DFT results

When Mo2TcSi (P42/mmc) (spin-orbit: if heavy) is calculated with linear response in r2SCAN, the λ is 0.58. We ran r²SCAN on BaHfWN4 (P21/m) and found that its computed bandgap energy is 2.39 eV. We ran r2SCAN shifted to the HSE06 gap on γ-Na2BeF4 and found that its lowest photon energy with direct absorption coefficient α_dir ≥ 1 μm⁻¹ is 9.42 eV, its computed absorption onset relative to the band gap is 0.28 eV, its lowest photon energy with direct absorption coefficient α_dir ≥ 10 μm⁻¹ is 9.90 eV, its α at 589 nm (direct transitions only) is 0.00 per μm and its theoretical maximum power conversion efficiency of a 0.5 μm thick solar cell from direct absorption is 0.0 %. We ran G0W0 from r2SCAN (with r2SCAN's spin-orbit coupling added) on Au2GeO3 (P212121) and found that its smallest direct bandgap in single-shot GW (G₀W₀) with spin–orbit effects is 2.71 eV and its computed offset of the smallest direct gap above the band gap in G0W0 with SOC is 0.32 eV. We ran r2SCAN with HSE06 band edges on Li incorporated on the Cd sublattice (Li_Cd) in Cd2ZnS3 (Imm2) (under the most favorable growth conditions for the defect) and found that its formation energy at the VBM for charge state +1 is 1.12 eV, its formation energy at the VBM for charge state 0 is 1.19 eV and its formation energy at the VBM for charge state -1 is 1.45 eV. When VB2O4 (C2/c) (at 600 kelvin) is calculated with r2SCAN+U, the κ_lat (a axis) is 16 W/mK, the lattice contribution to the b-axis thermal conductivity is 18 W/mK and the c-axis phonon thermal conductivity kph is 23 W/mK. We ran r2SCAN+rVV10 on SnCl4·5H2O (C2/c) and found that its K/μ is 2.39, its longitudinal speed of sound is 3.51 km/s, its S-wave velocity VS is 1.82 km/s, its Debye sound velocity vD is 2.03 km/s, its TD is 263 K and its κ_min is 0.75 W/mK. When Hf0.74Al0.18La0.08O1.25N0.42 glass is calculated with r2SCAN+rVV10 (remark: a learned potential made the glass), the site-averaged Al Born charge is 2.94 e, the site-averaged Hf Born charge is 4.75 e, the site-averaged La Born charge is 4.36 e, the site-averaged N Born charge is -3.06 e and the site-averaged O Born charge is -2.50 e. When SrCa2Pd8Pt (R-3m) is calculated with r²SCAN, the Sr 4d PDOS at EF (states/eV/Sr atom) is 0.21, the Ca 3d PDOS at EF (states/eV/Ca atom) is 0.097, the Pd 4d PDOS at EF (states/eV/Pd atom) is 0.72 and the Pt 5d PDOS at EF (states/eV/Pt atom) is 0.96. When ordered Mg0.5Zn0.5Ag (P4/mmm) is calculated with r²SCAN, the Ag 4d PDOS per atom integrated over occupied states is 9.9, the mean energy of the filled silver 4d states measured from the Fermi level is -5.40 eV, the Zn 3d PDOS per atom integrated over occupied states is 10 and the mean energy of the filled zinc 3d states measured from the Fermi level is -7.68 eV. Measurements on C4H12N14O2 (P21/c) find a volume of 9.15 Å³/atom (293 K, diffraction). We ran r2SCAN+rVV10 on C4H12N14O2 (P21/c) and found that its volume is 8.7 Å³/atom. We ran r²SCAN on LaRuZn2 (C2/c) and found that its electric field gradient (EFG) Vzz at lanthanum nuclei is 24.4 ×10²¹ V/m², its electric field gradient asymmetry η at the lanthanum nucleus is 0.44, its absolute value of eQV_zz/h at the lanthanum nucleus is 122 MHz, its position of the highest-frequency peak in the lanthanum NQR spectrum is 25.6 MHz, its electric field gradient (EFG) Vzz at ruthenium nuclei is 18.5 ×10²¹ V/m² and its electric field gradient asymmetry η at the ruthenium nucleus is 0.36.